chalcopyrite AlCuS₂ by a learned potential, at 300 K with vibrations, on a structure that the potential relaxed and DFT didn't => volume at 300 K with vibrations by a learned potential 18.55 Å³ per atom [experiment: volume 18.38 Å³/atom (diffraction)]